Ni3Cu (space group Imm2) / PBEsol+DMFT / Sommerfeld constant 63.56 mJ/(mol K²)
Ni5SiP (space group P4/mmm) / PBEsol+DMFT / Sommerfeld constant 14.140 mJ/(mol K²)
AgCuTeO (space group P4/nmm), (100) slab, film 5.6 angstroms in thickness / PBEsol+DMFT / Sommerfeld constant 21.856 mJ/(mol K²)
PtCo4 (space group I4/m) / PBEsol+DMFT / Sommerfeld constant 67.65 mJ/(mol K²)
CrAs2 (space group Cmc21) / PBEsol+DMFT / Sommerfeld constant 4.305 mJ/(mol K²)
LaZr2Ni (space group P4/mmm) / PBEsol+DMFT / Sommerfeld constant 13.468 mJ/(mol K²)
Pd (space group Fm-3m), (311) slab, film 3.5 angstroms in thickness / PBEsol+DMFT / Sommerfeld constant 6.667 mJ/(mol K²)
Y3CoTe (space group P2_1/m) / PBEsol+DMFT / Sommerfeld constant 7.345 mJ/(mol K²)
CsCuF5 (space group Immm) / PBEsol+DMFT / Sommerfeld constant 2.632 mJ/(mol K²)
Cr3Co (space group Cmcm) / PBEsol+DMFT / Sommerfeld constant 46.40 mJ/(mol K²)
HfZrV10 (space group C2/m) / PBEsol+DMFT / Sommerfeld constant 75.79 mJ/(mol K²)
PdTe2 (space group P-3m1), -2.25% uniaxial strain along [0001] / PBEsol+DMFT / Sommerfeld constant 3.498 mJ/(mol K²); vs experiment: PdTe2 (P-3m1): Sommerfeld coefficient 6 mJ/(mol K²) (from 0.4 to 3 K, from the normal state's heat capacity, on a single crystal)
IrRu (space group C2/m) / PBEsol+DMFT / Sommerfeld constant 4.652 mJ/(mol K²)
Cr2NbWN4 (space group P3m1), +0.8% biaxial strain in the (0001) plane / PBEsol+DMFT / Sommerfeld constant 9.928 mJ/(mol K²)
Co4Mg3Ge (space group P4/mmm), 10 GPa / PBEsol+DMFT / Sommerfeld constant 23.944 mJ/(mol K²)
La4Co3IrGe4 (space group I-42m) / PBEsol+DMFT / Sommerfeld constant 40.66 mJ/(mol K²)